When amorphous Fe–Co–B (52 at.% Fe, 16 at.% Co and 32 at.% B) is calculated with r²SCAN (remark: a learned potential made the glass), the phonon contribution to the entropy at 300 K is 2.66 k_B per atom and the phonon zero-point energy is 56.4 meV/atom.
When La3CoTe (Pnma) is calculated with r2SCAN+rVV10, the hull distance is 0.0 meV/atom, the crystal binding energy relative to isolated atoms is 4.81 eV per atom, the density of states at the Fermi level is 0.41 per eV per atom, the γ_bare is 4.90 mJ/(mol K²), the density is 6.85 g/cm^3 and the ΔEf with SOC is -0.771 eV per atom.
When Ag4(SO4)Te (P213) is calculated with r²SCAN, the constant-volume heat capacity at 50 K is 94 J/(mol K), the constant-volume heat capacity at 100 K is 144 J/(mol K), the constant-volume heat capacity at 200 K is 181 J/(mol K), the constant-volume heat capacity at 298 K is 201 J/(mol K), the constant-volume heat capacity at 600 K is 230 J/(mol K) and the constant-volume heat capacity at 1000 K is 242 J/(mol K).
We ran PBEsol+DMFT on AgCo4Ni3 (C2/m) and found that its Sommerfeld coefficient is 190.32 mJ/(mol K²).
When NiGa with 4/10 substitution of Ni atoms by Au and 2/10 substitution of Ga atoms by Sn is calculated with r²SCAN (remark: it fails the test of stability), the excess volume relative to the pure elements is -9.73 %, the formation enthalpy is -0.190 eV/atom and the signed distance to the convex hull of competing phases (negative if stable) is 0.15 eV/atom.
We ran r2SCAN, harmonic on Ba3Hf2O7 (I4/mmm) and found that its edge wavenumber ratio ν_high/ν_low for the first gap in the r2SCAN lattice vibration spectrum (1 in the absence of a gap) is 1.03, its zero-point energy EZP from r2SCAN phonons is 49.1 meV/atom and its r2SCAN vibrational entropy at 298 K is 324 J/(mol K).
We ran r2SCAN+rVV10 on AgGe3Te4Y8 (R-3m) and found that its hull distance is 57 meV/atom, its crystal binding energy relative to isolated atoms is 5.03 eV per atom, its density of states at the Fermi level is 0.43 per eV per atom, its γ_bare is 16.3 mJ/(mol K²), its density is 5.86 g/cm^3 and its ΔEf with SOC is -1.267 eV per atom.
When Y4ZrSb5 (I4/mmm) is calculated with r2SCAN+rVV10, the hull distance is 40 meV/atom, the crystal binding energy relative to isolated atoms is 4.98 eV per atom, the density of states at the Fermi level is 0.25 per eV per atom, the γ_bare is 5.9 mJ/(mol K²), the density is 6.17 g/cm^3 and the ΔEf with SOC is -1.253 eV per atom.
When RhSiZr (Pnma) is calculated with PET-OMAD-S (machine-learned potential), the lowest Γ-point phonon frequency excluding acoustic modes (imaginary reported as negative) is 115.7 1/cm, the direction-averaged CLTE at 300 K is 8.325 ppm/°C, the average Grüneisen parameter at 300 K is 1.763, the Cp(300 K) is 68.64 J/(mol K) and the absolute entropy at 298.15 K is 84.90 J/(mol K).
Experiment gives AlH3O3 (P21/c) a standard entropy of 136.9 J/(mol K) for Al2O3(H2O)3 (gibbsite/bayerite, 298.15 K). When gibbsite AlH3O3 (P21/c) is calculated with r2SCAN+rVV10, the entropy of lattice vibrations at 50 K is 2.1 J/(mol K), the entropy of lattice vibrations at 100 K is 9.8 J/(mol K), the entropy of lattice vibrations at 200 K is 35.7 J/(mol K), the entropy of lattice vibrations at 298 K is 63.7 J/(mol K), the entropy of lattice vibrations at 600 K is 138.6 J/(mol K) and the entropy of lattice vibrations at 1000 K is 207.9 J/(mol K).
We ran PBEsol+DMFT on Cu2CdVS2Se2 (Fmm2) and found that its Sommerfeld coefficient is 37.480 mJ/(mol K²).
When Y2IrTe (R-3m) is calculated with r2SCAN+rVV10, the hull distance is 102 meV/atom, the crystal binding energy relative to isolated atoms is 5.85 eV per atom, the density of states at the Fermi level is 0.62 per eV per atom, the γ_bare is 5.84 mJ/(mol K²), the density is 7.89 g/cm^3 and the ΔEf with SOC is -1.118 eV per atom.
When Ge2IrNiY (P4/nmm) is calculated with r²SCAN, the hull distance is 0.0 meV/atom, the crystal binding energy relative to isolated atoms is 5.54 eV per atom, the density of states at the Fermi level is 0.34 per eV per atom, the γ_bare is 4.00 mJ/(mol K²), the density is 9.76 g/cm^3 and the ΔEf with SOC is -0.803 eV per atom.
We ran r²SCAN on CaSn3Sr (Cmcm) and found that its hull distance is 70 meV/atom, its crystal binding energy relative to isolated atoms is 3.32 eV per atom, its density of states at the Fermi level is 0.28 per eV per atom, its γ_bare is 3.35 mJ/(mol K²), its density is 4.95 g/cm^3 and its ΔEf with SOC is -0.594 eV per atom.
When PdPt4Se8 (R-3m) is calculated with r²SCAN, the hull distance is 57 meV/atom, the crystal binding energy relative to isolated atoms is 4.00 eV per atom, the density of states at the Fermi level is 0.16 per eV per atom, the γ_bare is 4.9 mJ/(mol K²), the density is 8.62 g/cm^3 and the ΔEf with SOC is -0.372 eV per atom.
When C4HfZr5 (C2/m) is calculated with r²SCAN, the hull distance is 63 meV/atom, the crystal binding energy relative to isolated atoms is 7.36 eV per atom, the density of states at the Fermi level is 0.41 per eV per atom, the γ_bare is 9.7 mJ/(mol K²), the density is 7.30 g/cm^3 and the ΔEf with SOC is -0.830 eV per atom.
When Fe2Ge2Y (I4/mmm) is measured, the Sommerfeld coefficient is 100 mJ/(mol K²) (roughly). When Fe2Ge2Y (I4/mmm) is calculated with PBEsol+DMFT, the Sommerfeld coefficient is 20.460 mJ/(mol K²).
We ran r²SCAN on AuFePd14 (Amm2) and found that its hull distance is 35 meV/atom, its crystal binding energy relative to isolated atoms is 4.13 eV per atom, its density of states at the Fermi level is 1.02 per eV per atom, its γ_bare is 38.4 mJ/(mol K²), its density is 12.06 g/cm^3 and its ΔEf with SOC is -0.040 eV per atom.
We ran r²SCAN on CuInSc2 (P4/mmm) and found that its hull distance is 27 meV/atom, its crystal binding energy relative to isolated atoms is 4.00 eV per atom, its density of states at the Fermi level is 0.63 per eV per atom, its γ_bare is 5.92 mJ/(mol K²) and its density is 5.67 g/cm^3.
When Ti2ZrNi4Si4 (Immm) is calculated with PBEsol+DMFT, the Sommerfeld coefficient is 3.85 mJ/(mol K²).
When LaMg6Sr (Amm2) is calculated with r²SCAN, the hull distance is 85 meV/atom, the crystal binding energy relative to isolated atoms is 2.04 eV per atom, the density of states at the Fermi level is 0.91 per eV per atom, the γ_bare is 17.12 mJ/(mol K²) and the density is 2.69 g/cm^3.
When FeNb5 (Cmmm) is calculated with r²SCAN, the hull distance is 60 meV/atom, the crystal binding energy relative to isolated atoms is 6.09 eV per atom, the density of states at the Fermi level is 0.87 per eV per atom, the γ_bare is 12.30 mJ/(mol K²) and the density is 8.52 g/cm^3.
We ran r²SCAN on N3Nb2S3Sc4 (C2/c) and found that its hull distance is 121 meV/atom, its crystal binding energy relative to isolated atoms is 6.18 eV per atom, its density of states at the Fermi level is 0.31 per eV per atom, its γ_bare is 8.9 mJ/(mol K²) and its density is 5.00 g/cm^3.
When Pd2Sn3 (P63/mmc) is calculated with r²SCAN, the hull distance is 3 meV/atom, the crystal binding energy relative to isolated atoms is 4.00 eV per atom, the density of states at the Fermi level is 0.30 per eV per atom, the γ_bare is 3.50 mJ/(mol K²), the density is 8.79 g/cm^3 and the ΔEf with SOC is -0.395 eV per atom.
We ran r2SCAN+rVV10 on FO2V (Pnma) and found that its constant-volume heat capacity at 50 K is 12.0 J/(mol K), its constant-volume heat capacity at 100 K is 32.4 J/(mol K), its constant-volume heat capacity at 200 K is 58.0 J/(mol K), its constant-volume heat capacity at 298 K is 72.4 J/(mol K), its constant-volume heat capacity at 600 K is 90.0 J/(mol K) and its constant-volume heat capacity at 1000 K is 95.6 J/(mol K).
In experiments on Pt (Fm-3m), the Sommerfeld coefficient is 6.8 mJ/(mol K²) (low-temperature calorimetry) and the electron–phonon coupling constant is 0.6 (empirical, from tunnelling, Tc and specific heat). When fcc Pt is calculated with Eliashberg theory (on r2SCAN's linear response, with PBEsol's spin-orbit correction), the Sommerfeld constant from r2SCAN with any spin-orbit coupling correction included is 6.33 mJ/(mol K²), the superconducting transition temperature from anisotropic Eliashberg theory in r2SCAN, including any correction for spin-orbit coupling is 1.8 K, the λep is 0.574, the superconducting critical temperature Tc (isotropic Migdal–Eliashberg, r2SCAN, with any spin–orbit coupling correction) is 1.4 K, the clean-limit λL (r2SCAN, SOC-corrected where applicable) is 33 nm and the intrinsic coherence length ξ0 (r²SCAN, SOC-corrected where applicable) is 270 nm.
When CrSi (P21/c) is calculated with PBEsol+DMFT, the Sommerfeld coefficient is 4.018 mJ/(mol K²).
We ran r²SCAN on Co7NiSi16 (Fm-3m) and found that its hull distance is 0.0 meV/atom, its crystal binding energy relative to isolated atoms is 5.10 eV per atom, its density of states at the Fermi level is 0.31 per eV per atom, its γ_bare is 17.5 mJ/(mol K²) and its density is 5.08 g/cm^3.
When Ca2GaPd2 (C2/c) is calculated with r²SCAN, the hull distance is 0.0 meV/atom, the crystal binding energy relative to isolated atoms is 3.84 eV per atom, the density of states at the Fermi level is 0.23 per eV per atom, the γ_bare is 2.75 mJ/(mol K²) and the density is 5.65 g/cm^3.
We ran r²SCAN on AlRuY2 (P4/mmm) and found that its hull distance is 88 meV/atom, its crystal binding energy relative to isolated atoms is 4.96 eV per atom, its density of states at the Fermi level is 0.47 per eV per atom, its γ_bare is 4.40 mJ/(mol K²) and its density is 5.86 g/cm^3.
When HIY (R-3m) is calculated with r2SCAN+rVV10, the hull distance is 0.0 meV/atom, the crystal binding energy relative to isolated atoms is 3.91 eV per atom, the density of states at the Fermi level is 0.11 per eV per atom, the γ_bare is 0.81 mJ/(mol K²), the density is 5.18 g/cm^3 and the ΔEf with SOC is -1.191 eV per atom.
We ran r²SCAN on C3Re2U2 (C2/m) and found that its hull distance is 109 meV/atom, its crystal binding energy relative to isolated atoms is 7.16 eV per atom, its density of states at the Fermi level is 0.49 per eV per atom, its γ_bare is 7.98 mJ/(mol K²), its density is 15.06 g/cm^3 and its ΔEf with SOC is -0.200 eV per atom.